First-principles data

SrScSi in P4/nmm
functional: r2SCAN meta-GGA
max. atomic-sphere spin moment m_s: 0.43 Bohr magnetons

Nb₂MnPt₃ in Cmmm
functional: r2SCAN meta-GGA
max. atomic-sphere spin moment m_s: 3.61 Bohr magnetons

La₂CoFeO₆ in Fm-3m
functional: r2SCAN+U
max. atomic-sphere spin moment m_s: 3.89 Bohr magnetons

AgMnCl₃ in R-3
functional: r2SCAN+U
max. atomic-sphere spin moment m_s: 4.50 Bohr magnetons

Mn2CoAl3 in P4/mmm
functional: r2SCAN meta-GGA
max. atomic-sphere spin moment m_s: 3.11 Bohr magnetons

Li₂CuO₂ in Immm
functional: r2SCAN+U
max. atomic-sphere spin moment m_s: 0.66 Bohr magnetons
lab value: ordered moment = 0.963 μB (orthorhombic Immm, single crystal, for Cu, 2 K, single-crystal neutron diffraction)

Mn in P4₁32
functional: r2SCAN meta-GGA
max. atomic-sphere spin moment m_s: 3.76 Bohr magnetons
mean spin-splitting energy over the uppermost 1 eV of the occupied bands: 0.035 eV
avg. spin splitting (CBM to CBM + 1 eV): 0.029 eV
maximal spin polarization P of the charge current: 29 %
altermagnetic stabilisation energy, min E_other − min E_AM: 16 meV per magnetic atom
lab value: Mn (γ): ordered moment = 2.3 μB (for Mn, antiferromagnetic state)

VB4O7 in Cmcm
functional: r2SCAN+U
max. atomic-sphere spin moment m_s: 2.26 Bohr magnetons